First-principles data

DFT-r2SCAN predicts that ScAgIn (P-6m2, No. 187) has an interband ε2 (3 eV) of 11 and an interband ε2 (5 eV) of 7.1.

DFT-r2SCAN gives Hf2PdPt (Amm2) an elastic constant (C11) of 271 GPa, an elastic constant (C12) of 158 GPa, an elastic constant (C13) of 145 GPa, an elastic constant (C22) of 208 GPa, an elastic constant (C23) of 116 GPa and an elastic constant (C33) of 289 GPa.

DFT-r2SCAN predicts that the (011) surface of Y<sub>2</sub>ScIrGa<sub>3</sub>Ge<sub>2</sub> (Amm2, No. 38) (terminated by Sc over Ge and, on the other side, terminated by Y over Ge) has a mean surface energy of 1.13 J/m² and a mean tensile surface stress averaged over directions of 0.9 N/m.

In experiments on BeI2 (I41/acd), a = 12.19, c = 21.325 Å (diffraction). r2SCAN0 gives beta-beryllium iodide a lattice constant a of 12.692 Å and a lattice constant c of 21.103 Å.